First-principles data

* triclinic C$_{17}$H$_{15}$ClCuN$_{2}$O$_{2}$ in #2: HSE computed E$_{g}$ 2.83 eV
* orthorhombic TaNbN$_{2}$ in #25: WC computed E$_{g}$ 0.00 eV
* rhombohedral TaS$_{2}$ in #166: r2SCAN+D3(BJ) computed E$_{g}$ 0.00 eV
* rhombohedral KSbTe$_{2}$ in #166: GW (G0W0 from r2SCAN) computed E$_{g}$ 1.32 eV
* CO$_{2}$-III, at 4 GPa: DFT-LDA computed E$_{g}$ 5.68 eV
* monoclinic Ni$_{3}$Se$_{4}$O$_{10}$Cl$_{2}$ in #12: HSE computed E$_{g}$ 4.54 eV
* GaTeSiAs, sheet, two layers, parallel, Te over Te: HSE12 computed E$_{g}$ 1.70 eV
* trigonal WSnS$_{2}$Se$_{2}$ in #164: LDA+SOC computed E$_{g}$ 0.00 eV
* orthorhombic MgCdSe$_{2}$ in #31: r2SCAN+rVV10 computed E$_{g}$ 1.50 eV
* Sc15Ta16O60(AsO4) in C2: HSE computed E$_{g}$ 4.29 eV
* rhombohedral BiNiO$_{3}$ in #161, uniaxial [0001] strain of -1%: mBJ computed E$_{g}$ 0.00 eV; vs experiment: unstrained BiNiO3 (triclinic distorted perovskite, P-1): band gap 1.1 eV (powder, soft X-ray emission and absorption)
* monoclinic GeSi$_{7}$C$_{2}$ in #8, constrained to the SnSi$_{7}$C$_{2}$ lattice: rVV10 computed E$_{g}$ 0.00 eV
* spinel Mg$_{2}$SiO$_{4}$: GW (G0W0 from r2SCAN) computed E$_{g}$ 8.64 eV; vs experiment: Mg2SiO4 (forsterite, Pnma): band gap 8.4 eV (single crystal)
* rhombohedral KGdTeSe in #160: r2SCAN+rVV10 computed E$_{g}$ 1.71 eV
* rhombohedral MgTe in #160, at 2 GPa: LC-ωPBE computed E$_{g}$ 8.06 eV; vs experiment: MgTe (phase not stated) at ambient pressure: band gap 3.49 eV
* tetragonal ZrTiPt in #107: HISS+SOC computed E$_{g}$ 0.00 eV